DFT results

formula, space group, case, method, remark, result, measured
Ge2 Mn2 O7, C2/m, -, r2SCAN+U, elastically unstable, elastic modulus c11 282 GPa; elastic modulus c12 108 GPa; elastic modulus c13 123 GPa; elastic modulus c22 154 GPa; elastic modulus c23 93.3 GPa; elastic modulus c33 209 GPa, -
Li2GeSe3, Cmc21, (310) surface, DFT-r2SCAN, -, E_surf 0.3 J/m², -
Rb4NpO5, I4, -, r2SCAN+U, -, occupation n_4p per Rb atom 5.9; VBM-referenced center of mass of the occupied Rb 4p partial DOS -9.96 eV; occupation n_6d per Np atom 1.8; VBM-referenced center of mass of the occupied Np 6d partial DOS -2.54 eV; occupation n_5f per Np atom 3.6; VBM-referenced center of mass of the occupied Np 5f partial DOS -1.15 eV, -
C14H8CuF4N4O4, P-1, -, r2SCAN+rVV10, -, Cu-site Vzz 5.48 ×10²¹ V/m²; η of the EFG at Cu 0.97; Cu NQCC (absolute value) 29.2 MHz; frequency of the uppermost Cu NQR line 16.7 MHz, -
Ba2 H1 O6 Ru1, Cm, -, DFT-r2SCAN, -, volume 14 A^3/atom, -
As1 Ba1 S2, P21/c, -, r2SCAN+rVV10, -, energy above the hull (EAH) 27 meV atom⁻¹; E_coh per atom 4.22 eV per atom; theoretical density 4.15 g/cc, -
BaZnP2, I4/mmm, -, DFT-r2SCAN, -, ⟨q_Bader⟩(Ba) 1.33 e; ⟨q_Bader⟩(Zn) 0.60 e; ⟨q_Bader⟩(P) -0.96 e, -
BAl4As4Sb, Imm2, -, PET-MAD-S 1.6+D3(BJ) (machine-learned potential), -, bulk modulus 74 GPa, -
Ir1 S1 Si1, P21/c, "point defect As_S, in the growth regime where the defect forms most readily", r2SCAN with HSE06 band edges, further charges may be stable, formation energy with the Fermi level at midgap 1.13 eV, -
Fe1 Mo2 O10, P-1, -, r2SCAN+rVV10, "may be too low, without LO-TO splitting", maximum phonon wavenumber 1598 cm⁻¹, -
RbMoO(PO4)Cl, P4/nmm, -, DFT-HSE06, -, max abs(m) in Mo atomic spheres 0.41 Bohr magnetons, "ordered moment = 0.53 μB (for Mo, 1.5 K, neutron powder diffraction)"
Cs2 F6 Ir1 Na1, R-3m, -, DFT-r2SCAN, -, in-plane (ab) electron effective mass 7.0 m_0; electron effective mass along c 46 m_0, -
(001) Al2 Ir1 Sc1 surface, Cmcm, film thickness 10.5 Å, DFT-PBEsol, doubtful, vacuum work function 4.0 eV, -
"film of cubic germanium telluride (100) on sodium arsenide (0001), fit 2", -, -, r2SCAN+rVV10, -, interface separation energy 0.654 J/m²; closest atomic contact across the interface 2.54 Å; interface dipole Δ 2.10 eV, -
Cl7 Cu2 Sr2, C2/m, -, r2SCAN+rVV10, -, hole effective mass at 24° from the c* axis 1.4 m_0; mh* along b 7.2 m_0; hole effective mass mh* at 9° to the [10−1] axis 7.7 m_0, -
Cl8 Cr1 Mn2 Na1, P2/m, -, r2SCAN+U, -, mh* along b 0.96 m_0; hole effective mass mh* at 7° to the [10−1] axis 8.1 m_0, -
Ba4 Fe2 I5 S4, I4/m, -, DFT-r2SCAN, -, ΔHf -1.8 eV per atom, -
TlFeB2O6, R-3, -, DSH, not the ground state, magnetization M 0.5 Bohr magnetons per atom, -
"melt-quenched amorphous S-Te-As (45 at.% Te and 5 at.% As, balance S)", -, -, r2SCAN+rVV10, a learned potential made the glass, mass per unit volume 4.21 g/cc, -
Al1 Fe2 Zr1, Fm-3m, -, DFT-r2SCAN, -, interband contribution to ε2 at 3 eV 17; interband contribution to ε2 at 5 eV 9.2, -
As2Cl5, P-1, -, rev-vdW-DF2, -, computed band gap 1.8 eV, -
ScCoBN, P4/nmm, -, DFT-r2SCAN, -, net magnetization 0.026 T; spin polarization at EF -18 %, -
As1 Sb1, R-3m, -, r2SCAN+rVV10, -, vacuum level shift ΔE_vac across the layer 0.37 eV; layer thickness between outermost atomic planes 1.49 Å; layer strain upon isolation from the bulk -5.9 %; interlayer distance in the bulk crystal 3.67 Å; nearest atom-pair distance across the interlayer gap 3.17 Å, -
Ca2ScNpN4, P2/m, -, DFT-r2SCAN, -, density of states effective mass for electrons 0.31 m_0; effective density of states at the conduction band edge at 300 K 4.2e+18 cm⁻³; energy distance to the next-lowest conduction band with the same spin orientation 0.85 eV; energy of the opposite-spin conduction band minimum above the CBM 0.18 eV; hole effective mass mh* 1.7 m_0; effective hole mass for density of states calculations 2.3 m_0, -